AgGaTe2 (I-42d): calculated and measured properties

Electronic dielectric constant. Calculations give 10.4 with r2SCAN+rVV10 with independent particles and r2SCAN+rVV10's gap, on the r2SCAN+rVV10 structure, 8.85 with r2SCANh, 8.9 with r2SCAN+rVV10 with independent particles and G0W0's gap, on the r2SCAN+rVV10 structure, 9.23 with r2SCAN+rVV10 with independent particles and HSE06's gap, on the r2SCAN+rVV10 structure, 9.92 with r2SCAN meta-GGA, 9.22 with r2SCAN+rVV10 with independent particles and HSE06's gap, 8.72 with HSE06+D3 and 9.23 with r2SCAN+rVV10 shifted to the HSE06 gap. Measurements give 11 (along c, 300 K) and 11.86 (chalcopyrite, in the basal plane).

Lattice thermal conductivity at 300 K. Calculations give 2.39 W/(m K) with Boltzmann equation in PET-MAD, on a structure that the potential relaxed and DFT didn't, by the Boltzmann equation in a learned potential, 2.08 W/(m K) with Boltzmann equation in the hybrid HSE06, by the Boltzmann equation in HSE06, 1.7 W/(m K) with Boltzmann equation in r2SCAN, 2.735 W/(m K) with DFT (PBEsol), 1.973 W/(m K) with r2SCAN meta-GGA, 2.46 W/(m K) with Boltzmann equation in PBEsol, 2.109 W/(m K) with PET-OMAD-S (machine-learned potential), 1.57 W/(m K) with Boltzmann equation in r2SCAN+rVV10, 1.2 W/(m K) with Slack's formula on r2SCAN+rVV10's elastic constants and 1.6 W/(m K) with r2SCAN+rVV10. In the lab it is 1.94 W/(m K) (thermal conductivity, polycrystal, 295 K, laser flash), 1 W/(m K) (thermal conductivity, chalcopyrite, 300 K) and 1.7 W/(m K) (thermal conductivity, polycrystal, 300 K).

Entropy at 300 K. Calculations give 177.4 J/(K mol AgGaTe2) with DFT (PBEsol), 177.9 J/(K mol AgGaTe2) with PET-OMAD-S (machine-learned potential) and 179 J/(K mol AgGaTe2) with r2SCAN meta-GGA. Measurements give 186.8 J/(mol K) (standard entropy, 298 K, EMF).